Calculated properties

| Compound | Space group | Case | Method | Remark | Result | observed |
|---|---|---|---|---|---|---|
| Cs₂ZrSb₂ | Ibam | - | r2SCAN+rVV10 | - | energy above the ground-state hull 28 meV per atom; cohesive energy 3.30 eV atom⁻¹; calculated density 4.27 g/cm³; ΔHf (incl. SOC) -0.679 eV atom⁻¹ | - |
| PbAl₂ZrO₆ | R3 | neutral zirconium-on-lead antisite defect (ZrPb), periodic cell with 70 atoms | LDA | - | total magnetic moment per cell 1.999 Bohr magnetons; maximum local spin moment 0.558 Bohr magnetons | - |
| CoRuGa₂ | Fm3̄m | - | r²SCAN | - | magnetic moment 0.0 μB per atom | - |
| Li2PtS2 | Immm | - | r2SCAN shifted to the HSE06 gap | - | calculated blueshift of the absorption onset from the bandgap 1.06 eV; photon energy at which the direct absorption coefficient reaches 10 μm⁻¹ 2.95 eV; α_dir(589 nm) 0.00 per μm; η_max of an ideal 0.5 μm thick solar cell (direct transitions only) 6.0 % | - |
| KGaCr₂O₈ | C2/m | - | r²SCAN | - | formation energy from the elements -2.0 eV atom⁻¹ | - |
| EuCu₂Si₂ | I4/mmm | - | r²SCAN | - | unscreened Drude plasma energy 4.23 eV; unscreened plasma energy (minimum over polarisation directions) 3.91 eV; lowest plasmon energy 15.34 eV; αs (opaque sample) 44 %; T_vis of a 10 nm film 37 %; hyperbolic bandwidth 0.00 eV | - |
| Zr₇O₈N₄ | P1 | - | r²SCAN | - | per-atom electron population of the occupied Zr(4d) states 1.8; normalized first moment of the occupied Zr 4d projected density of states about the VBM -3.31 eV; per-atom electron population of the occupied O(2p) states 4.9; normalized first moment of the occupied O 2p projected density of states about the VBM -3.25 eV; per-atom electron population of the occupied N(2p) states 4.2; normalized first moment of the occupied N 2p projected density of states about the VBM -1.59 eV | - |
| SrGeTeO₆ | P3̄1c | - | r²SCAN | - | mean atomic volume 14 Å³ per atom | SrGeTeO6 (P312): volume 13.34 Å³/atom (diffraction) |
| Li₄WO₅ | P1̄ | oxygen-site vacancy (VO), Wyckoff position 2i (0.28, 0.01, 0.25), at the chemical potential limit that most favours the defect | r2SCAN with HSE06 band edges | further charges may be stable | formation energy with the Fermi level at midgap -0.71 eV | - |
| C₂H₈NO₆P | P2₁/c | - | r2SCAN+rVV10 | - | energy above the ground-state hull 58 meV per atom; cohesive energy 4.41 eV atom⁻¹; calculated density 1.89 g/cm³ | - |
| BaSrSb₂ | P6̄2m | - | r2SCAN+rVV10 | - | ⟨q_Bader⟩(Ba) 1.30 e; ⟨q_Bader⟩(Sr) 1.41 e; ⟨q_Bader⟩(Sb) -1.35 e | - |
| Ba3CoRu2O9 | P-3m1 | - | r2SCAN+U | - | mean force-constant self-term for Ba 117 N/m; mean force-constant self-term for Co 137 N/m; mean force-constant self-term for Ru 505 N/m; mean force-constant self-term for O 163 N/m | - |
| InGeS3 | P-31m | - | r2SCAN+rVV10 shifted to the HSE06 gap | - | refractive index n (λ → ∞) 2.62; high-frequency dielectric constant 6.85; index of refraction n for 589 nm light 2.82; static electronic birefringence 0.234; optical anisotropy Δn (589 nm) 0.290; photon energy at which the direct absorption coefficient reaches 1 μm⁻¹ 2.91 eV | - |
| CaCrTeO₆ | P3̄1c | - | r²SCAN | - | mean atomic volume 13 Å³ per atom | - |
| Zr₃GeO₈ | I4̄2m | - | r²SCAN | - | κL along the highest-κ direction at 600 K (r2SCAN, BTE) 2.79 W/mK | - |
| Ca₆RhBi₂ | P6̄2m | - | r2SCAN+rVV10 | - | total DOS at the Fermi energy calculated with SOC 0.27 per eV per atom | - |
| Dy2B4O9 | P-1 | - | r²SCAN | - | per-atom electron population of the occupied Dy(5d) states 1.1; normalized first moment of the occupied Dy 5d projected density of states about the VBM -2.90 eV; per-atom electron population of the occupied B(2p) states 1.0; normalized first moment of the occupied B 2p projected density of states about the VBM -5.37 eV; per-atom electron population of the occupied O(2p) states 4.9; normalized first moment of the occupied O 2p projected density of states about the VBM -2.97 eV | - |
| Sc₄GeSe₂S | P2/m | - | MACE-MPA-0 (machine-learned potential) | - | lowest zone-centre optic mode frequency (negative when imaginary) 94.39 cm-1 | - |
| BaNd₂PdO₅ | P4/mbm | - | r²SCAN | - | formation energy from the elements -2.9 eV atom⁻¹ | - |
| Sr₂PdPtO₆ | R3̄ | - | r²SCAN | - | electric field gradient (EFG) Vzz at strontium nuclei 5.06 ×10²¹ V/m²; Sr quadrupolar asymmetry parameter ηQ 0.00; modulus of the strontium nuclear quadrupole coupling e²Qq/h 37.3 MHz; highest Sr NQR frequency 6.22 MHz; electric field gradient (EFG) Vzz at oxygen nuclei 17.2 ×10²¹ V/m²; O quadrupolar asymmetry parameter ηQ 0.41 | - |
| Sc₃Al₅O₁₂ | Ia3̄d | - | r²SCAN | - | mean atomic volume 10 Å³ per atom | - |
| LaNiCuZn | R3m | - | r²SCAN | - | modulus of the nickel nuclear quadrupole coupling e²Qq/h 23.8 MHz; highest Ni NQR frequency 11.9 MHz; electric field gradient (EFG) Vzz at copper nuclei 7.16 ×10²¹ V/m²; Cu quadrupolar asymmetry parameter ηQ 0.00; modulus of the copper nuclear quadrupole coupling e²Qq/h 38.1 MHz; highest Cu NQR frequency 19.0 MHz | - |
| Pd₃V₂S₈ | P3̄m1 | - | PET-OMat-S+D3(BJ) (machine-learned potential) | - | C44 10.87 GPa; Poisson's ratio νH in the Hill approximation 0.342 | - |
| Mg3Pd2Sn2 | C2/m | - | r²SCAN | - | total DOS at the Fermi energy calculated with SOC 0.29 per eV per atom | - |
| La₆N₅ | C2/m | - | r²SCAN | - | rigidity modulus 53.6 GPa; E-modulus 135 GPa; Poisson's ratio (μ) 0.26; calculated density 6.70 g/cm³; bulk modulus of elasticity 91.6 GPa; AU 0.01 | - |
| PrNi₂Sb₂ | I4/mmm | - | r²SCAN | - | formation energy from the elements -0.6 eV atom⁻¹ | - |
| NaScTi₂O₆ | R3 | - | r²SCAN | doubtful | CBM effective mass 1.70 m₀ | - |
| SrCa₂GeO | P4/mmm | - | r²SCAN | - | elastic stiffness constant C11 123 GPa; elastic stiffness constant C12 33.8 GPa; elastic stiffness constant C13 21.2 GPa; elastic stiffness constant C33 136 GPa; elastic stiffness constant C44 43.0 GPa; elastic stiffness constant C66 60.2 GPa | - |
| CaLa₂IrO₆ | P2₁/c | - | r²SCAN | - | saturation magnetization 0.085 T | - |
| Ca₂Au₇Zn₁₂ | P6̄ | - | r²SCAN | - | maximum ρλ over the transport axes 19.7 ×10⁻¹⁶ Ω m² | - |
| Y₂RhIr₃Ge₄ | P4̄m2 | - | r²SCAN | - | formation energy from the elements -0.9 eV atom⁻¹ | - |
| Cs₂YScSe₄ | P3̄m1 | - | r2SCAN+rVV10 shifted to the HSE06 gap | - | RI at 589 nm (polarization ⊥ c) 2.51; nc(589 nm) 2.39 | - |